DFT results

| Formula | Symmetry | System | Method | Result | lab value |
|---|---|---|---|---|---|
| witherite (BaCO$_3$) | - | (2 1 0) facet | r2SCAN+rVV10 | surface energy γ 0.6 J m-2 | - |
| L12-ordered PtFe$_3$ | - | - | r²SCAN | real part ε$_1$ of the complex permittivity for 633 nm light -5.7; imaginary permittivity ε″ at 633 nm 21 | - |
| Ni5RhZn6 | Cmmm | - | r²SCAN | interband contribution to ε$_2$ at 0.5 eV 47; interband contribution to ε$_2$ at 0.75 eV 33; interband contribution to ε$_2$ at 1 eV 28; interband contribution to ε$_2$ at 1.25 eV 26; interband contribution to ε$_2$ at 1.5 eV 23; interband contribution to ε$_2$ at 2 eV 17 | - |
| TaTe2Cl6 | P-1 | - | r2SCAN+rVV10 shifted to the HSE06 gap | calculated onset–gap separation (E$_{onset}$ − E$_{gap}$) 0.00 eV; lowest photon energy with direct absorption coefficient α$_{dir}$ ≥ 10 μm⁻¹ 1.45 eV; theoretical maximum power conversion efficiency of a 0.5 μm thick solar cell from direct absorption 32.9 % | - |
| Ga$_2$AuPdCa | I$\bar{4}$m2, no. 119 | - | r²SCAN | interband contribution to ε$_2$ at 3 eV 4.9; interband contribution to ε$_2$ at 5 eV 6.3 | - |
| Y6Rh2Bi | Immm | - | r²SCAN | density of electronic states at ε$_F$ 0.72 per eV per atom | - |
| Fe$_8$Zr$_3$Si | R3m, no. 160 | - | r2SCAN+SOC | spin-only saturation magnetization μ₀M_s 1.08 T | - |
| BiFeLa$_3$ | P6$_3$/mmc, no. 194 | - | r2SCAN+rVV10 | ⟨q$_{Bader}$⟩(La) 0.95 e; ⟨q$_{Bader}$⟩(Fe) -1.19 e; ⟨q$_{Bader}$⟩(Bi) -1.65 e | - |
| ScLaO$_3$ | R3c, no. 161 | - | HSE06 | calculated E$_{gap}$ 6.0 eV | ScLaO3 (Pnma): band gap 6.0 eV (onset of optical conductivity) |
| CaIrInSn | Cmc21 | - | r²SCAN | density of electronic states at ε$_F$ 0.41 per eV per atom | - |
| Pt$_3$RhNi$_2$ | P4/mmm, no. 123 | - | r²SCAN | E$_f$ -0.1 eV per atom | - |
| GaIn$_3$F$_6$ | Fm$\bar{3}$m, no. 225 | - | r²SCAN | average Bader volume per In atom 27.2 Å^3; average Bader volume per Ga atom 6.4 Å^3; average Bader volume per F atom 14.7 Å^3 | - |
| BaPuO4(OH)·H2O | P-1 | - | r2SCAN shifted to the HSE06 gap | long-wavelength limit of the optical refractive index n$_∞$ 1.90; ion-clamped dielectric constant 3.63; RI at 589 nm 1.96; double refraction at long wavelengths 0.246; 589 nm birefringence 0.266; ν$_d$ 21 | - |
| Zn3Fe3(AsO4)4 | P21/c | - | r2SCAN+U | elastic stiffness constant C$_{44}$ 25.4 GPa; elastic stiffness constant C$_{55}$ 36.3 GPa; elastic stiffness constant C$_{66}$ 25.7 GPa; elastic stiffness constant C$_{15}$ 5.1 GPa; elastic stiffness constant C$_{25}$ -7.5 GPa; elastic stiffness constant C$_{35}$ -8.1 GPa | - |
| MoTa$_4$Ti | C2/m, no. 12 | -1.5% [100] uniaxial strain | GGA-PBEsol | volume 17 A^3/atom | - |
| V$_4$TiMnO$_{12}$ | C2, no. 5 | - | r2SCAN+U shifted to the HSE06 gap | refractive index (589 nm, 34° from c) 2.24; refractive index n at 16° from [100] (λ = 589 nm) 2.35; refractive index along the b axis at 589 nm 2.36 | - |